| crystal | symmetry | case | theory | remark | result | experiment |
|---|---|---|---|---|---|---|
| tetragonal ZrTi₃Rh₂ | P4mm | - | r2SCAN | - | resistivity times mean free path along worst axis 26.5 ×10⁻¹⁶ Ω m² | - |
| Fdd2 Y₃Ge₅(011) on Pmc2₁ InGaN₂(100) [wurtzite (11-20)] | - | - | r²SCAN+rVV10 | this method failed a lab check: work of separation | work of separation 2.20 J/m² | - |
| monoclinic Tl₂MgUTe₄ | P2/m | - | r²SCAN+rVV10 | - | largest spin moment within a sphere 2.23 μB | - |
| H-type La₂Si₂O₇ | - | - | r2SCAN | - | volume 13.5 Å³ per atom | volume = 13.17 Å³/atom (diffraction) |
| MgHgO2 | R-3m | at 4 GPa | GW (G0W0@PBE) | - | calculated smallest direct gap 3.354 eV | - |
| Sr3Ta2VO9 | P-3m1 | - | r²SCAN+U | - | electron mass (in the ab plane) 0.74 m_e; electron mass (along c) 0.93 m_e | - |
| triclinic ZnCdAl₂Cl₈ | P1 | - | optB88-vdW | doubtful: it includes the strain energy of another functional's geometry | formation energy -1.53 eV per atom | - |
| CaZrF6 | Cmme | - | r2SCAN | has imaginary modes; without LO-TO splitting | highest zone-center phonon 594 cm⁻¹ | CaZrF6 (Fm-3m): highest zone-centre phonon = 637 cm⁻¹ (powder, 295 K, micro-Raman) |
| a-Ge₀.₂₂As₀.₃₁Te₀.₄₇ | - | - | r²SCAN+rVV10 | a learned potential made the glass | mean Born charge (As) 0.23 e; mean Born charge (Ge) 2.00 e; mean Born charge (Te) -1.15 e | - |
| α-quartz SiO₂ | P3₁21 | - | r2SCAN | - | magnetic moment 0.00 μB per atom | - |
| R-3m NiBr₂(0001) on Cmc2₁ Rb₂S₃(110) | - | - | r²SCAN+rVV10 | - | work of separation 0.234 J/m²; shortest distance across 3.49 Å; interface dipole 1.41 eV | - |
| cubic Na₃Pt₄Ge₄ | I-43m | - | r2SCAN | - | bulk modulus 97 GPa | - |
| monoclinic RbLiMoO₄ | Cc | - | r2SCAN | signs depend on the cell's orientation | ions' part of the Pockels coefficient (r62) 0.53 pm/V; ions' part of the Pockels coefficient (r33) 0.29 pm/V; ions' part of the Pockels coefficient (r53) -0.43 pm/V; ions' part of the Pockels coefficient (r31) -0.18 pm/V; ions' part of the Pockels coefficient (r51) -0.24 pm/V; ions' part of the Pockels coefficient (r23) -0.31 pm/V | - |
| cubic MnCuAuGa | F-43m | 197Au Mössbauer spectrum | r2SCAN | - | quadrupole splitting (Au) 0.00 mm/s | - |
| trigonal V₂Ru | P-3m1 | - | LDA | - | density of states within about 0.2 eV of the Fermi level 0.603 states/eV per atom | - |
| rhombohedral Ru₃IrGeSi₃ | R3 | - | PET-OMat-S (machine-learned potential) | - | elastic constant C44 59.52 GPa; Poisson's ratio (Hill average) 0.325; longitudinal speed of sound in a polycrystal 5.119 km/s; transverse speed of sound in a polycrystal 2.608 km/s; elastic Debye temperature 363.0 K | - |
| GeSi3 | Pm | P substituting for Ge (next to 4 Si), 1 in 8 | PET-MAD-S 1.6 (machine-learned potential) | - | substitution energy -0.01 eV | - |
| Pb2CdSnSe4 | R3m | -1.6% uniaxial strain along [0001] | PBEsol | without LO-TO splitting | highest zone-center phonon 156 cm⁻¹ | - |
| Pnma GaO₂H(100) covered by R-3m AgInO₂(01-12) | - | - | r²SCAN+rVV10 with HSE06 band edges | - | valence offset (film less substrate) 1.99 eV; conduction offset (film less substrate) -1.91 eV | - |
| rhombohedral MgPd₆In₈ | R-3 | - | r2SCAN | - | colour CIELAB (L*) 80; colour CIELAB (a*) -1; colour CIELAB (b*) 2; colour CIELAB (C*) 2 | - |
| rhombohedral Sr₂RhPt₃ | R-3m | - | r2SCAN | - | nearest neighbours (Pt–Pt) 2.75 Å; nearest neighbours (Rh–Pt) 2.75 Å; nearest neighbours (Sr–Pt) 3.22 Å | - |
| orthorhombic La₂SnO₅ | Pbam | holes | HSE06 with spin–orbit coupling | - | Seebeck coefficient at 900 K (doping 1e+18 per cm³) 782 μV/K; Seebeck coefficient at 900 K (doping 1e+19 per cm³) 584 μV/K; Seebeck coefficient at 900 K (doping 1e+20 per cm³) 386 μV/K; Seebeck coefficient at 900 K (doping 1e+21 per cm³) 194 μV/K | - |
| monoclinic C₅FeO₅ | C2/c | +2.4% biaxial strain in the (100) plane, other dimensions held | HSE06+D3 | - | calculated smallest direct gap 4.973 eV | - |
| CsCl-type RhIn | - | -0.5% biaxial strain in the (110) plane | r2SCAN | - | density of states within about 0.2 eV of the Fermi level 0.573 states/eV per atom; mean Fermi velocity 3.956 10⁵ m/s; energy relative to the unstrained cell 0.588 meV/atom; mean in-plane stress, positive in tension -1.194 GPa | - |
| hexagonal LiCu₂Sn | P6₃/mmc | compare: mixture | PBEsol | - | band gap in PBEsol 0.00 eV | - |
| monoclinic KSrMnBr₅ | C2/c | - | r²SCAN+U+rVV10 | - | electron effective mass 0.39 electron masses | - |
| monoclinic Ag₂CdSnSeS₃ | Cm | F(Se), in the growth that favours it most | r²SCAN+rVV10 with HSE06 band edges | - | formation energy with Fermi level in mid gap 1.07 eV | - |
| tetragonal Co₂RuZnN | P4/mmm | - | r2SCAN | - | log moment slope with log volume 1.64; hydrostatic bulk modulus 224 GPa | - |
| cubic BiRhSe | P2₁3 | - | r2SCAN | - | field gradient Vzz (Se) 2.64 ×10²¹ V/m²; field gradient's asymmetry (Se) 0.00 | - |
| orthorhombic VW (001) | Imma | - | r2SCAN | - | work function 4.90 eV | - |
| cubic InAl₃P₄ | P-43m | - | r2SCAN | - | vibrational free energy (50 K) 52 meV/atom; vibrational free energy (100 K) 50 meV/atom; vibrational free energy (200 K) 39 meV/atom; vibrational free energy (298 K) 19 meV/atom; vibrational free energy (600 K) -80 meV/atom; vibrational free energy (1000 K) -269 meV/atom | - |
| rhombohedral Pb₂ZnFeO₆ | R3 | - | r²SCAN+U | - | bulk modulus 131 GPa | - |